Task: estimate the r2SCAN+U+rVV10 result for Rb2MnF6 (space group Fm-3m).
Answer: theoretical smallest direct gap 4.08 eV

Task: estimate the HSE06 result for Li8ON2 (space group R-3m).
Answer: theoretical smallest direct gap 3.87 eV and mass per unit volume 1.81 g/cm³

Task: estimate the r²SCAN result for AuNaO2 (space group C2/m, #12).
Answer: theoretical smallest direct gap 1.87 eV

Q: What does GGA-PBE give for CoO3Rb2 (space group Cmcm, #63)?
A: The theoretical smallest direct gap is 0.62 eV.

Task: estimate the r²SCAN result for AgCu(SeO3)2 (space group P21/c).
Answer: theoretical smallest direct gap 0.62 eV

Q: What does r2SCAN+rVV10 give for Cl4I2Rb2Te (space group P-1, #2)?
A: The theoretical smallest direct gap is 2.10 eV.

Q: What does HSEsol give for Na3Tm5Ag2Te10 (space group C2/m) (remark: 4f levels left out)?
A: The theoretical smallest direct gap is 1.82 eV.

Task: estimate the HSE06 result for NaOH·H2O (space group Pna2_1, #33).
Answer: theoretical smallest direct gap 5.92 eV

Task: estimate the HSE06 result for AlBa2O6Sb (space group Fm-3m, #225).
Answer: theoretical smallest direct gap 3.27 eV

Task: estimate the HSE06 result for AlLiS2 (space group Pmc2_1, #26).
Answer: theoretical smallest direct gap 4.42 eV

Q: What does HSE06 give for ISSc (space group Pmmn, #59)?
A: The theoretical smallest direct gap is 2.79 eV.

Task: estimate the GGA-PBE result for AlCrLi2S4 (space group P2/c, #13).
Answer: theoretical smallest direct gap 1.82 eV

Q: What does HSE06 give for Pa2O4S (space group R-3m)?
A: The theoretical smallest direct gap is 2.56 eV.

Task: estimate the HSE06 result for As2BeGaK (space group I-4m2, #119).
Answer: theoretical smallest direct gap 1.15 eV

Q: What does r2SCAN+rVV10 give for K2Mn3O4 (space group Ibam, #72)?
A: The theoretical smallest direct gap is 1.52 eV.

Q: What does HSE06 give for HfICl (space group C2/m)?
A: The theoretical smallest direct gap is 1.34 eV.

Q: What does r²SCAN give for AgAlZr (space group F-43m, #216)?
A: The theoretical smallest direct gap is 0.09 eV.

Q: What does HSE06 give for F2LiLuO (space group Pca2_1, #29)?
A: The theoretical smallest direct gap is 6.82 eV.

Task: estimate the HSE06 result for B2 BaS.
Answer: theoretical smallest direct gap 2.55 eV
When BaS (phase not stated) is measured, the smallest direct gap is 3.94 eV (2 K, at X).

Q: What does HSE06 give for NaHgBS3 (space group P-6c2)?
A: The theoretical smallest direct gap is 3.12 eV.

Q: What does r2SCAN+U give for F6NiPdRb2 (space group P4/mmm, #123)?
A: The theoretical smallest direct gap is 1.91 eV.

Q: What does HSE06 give for HfSe3 (space group P21/m)?
A: The theoretical smallest direct gap is 1.30 eV and the theoretical energy gap including spin-orbit interaction is 0.81 eV.
As measured, HfSe3 (P21/m) has a band gap of 1.02 eV.

Task: estimate the GGA-PBEsol result for RbBi2F7 (space group Pmmn).
Answer: theoretical smallest direct gap 4.04 eV and theoretical energy gap including spin-orbit interaction 3.20 eV

Q: What does r2SCAN+rVV10 give for AlNaO6Pd2 (space group C2, #5)?
A: The theoretical smallest direct gap is 2.46 eV.

Q: What does HSE06 give for LiAgIn2Se4 (space group I-4)?
A: The theoretical smallest direct gap is 1.81 eV.

Task: estimate the HSE06 result for CaMgO4Si olivine.
Answer: theoretical smallest direct gap 6.52 eV, mass per unit volume 3.05 g/cm³ and formation energy ΔE_cp relative to the most competing phases -17 meV per atom
Experiment gives CaMgO4Si (Pnma) a density of 3.1 g/cm³ (monticellite).

Q: What does HSE06 give for H6KPtTl (space group F-43m, #216)?
A: The theoretical smallest direct gap is 3.42 eV.

Q: What does HSE06 give for K2O3Sn (space group Cmc2_1, #36)?
A: The theoretical smallest direct gap is 3.93 eV and the theoretical energy gap including spin-orbit interaction is 3.93 eV.

Task: estimate the HSE06 result for As12Sn3Sr14 (space group R3, #146).
Answer: theoretical smallest direct gap 1.52 eV and theoretical energy gap including spin-orbit interaction 1.47 eV

Task: estimate the GGA-PBE result for Cl5K2NOs (space group I4mm, #107).
Answer: theoretical smallest direct gap 1.68 eV

Q: What does HSE06 give for O4Tl3V (space group I-43m, #217)?
A: The theoretical smallest direct gap is 3.43 eV.

Task: estimate the HSEsol result for TlAuBr3 (space group I4/mmm).
Answer: theoretical smallest direct gap 0.75 eV, theoretical energy gap including spin-orbit interaction 0.69 eV, mass per unit volume 6.79 g/cm³ and formation energy ΔE_cp relative to the most competing phases 39 meV per atom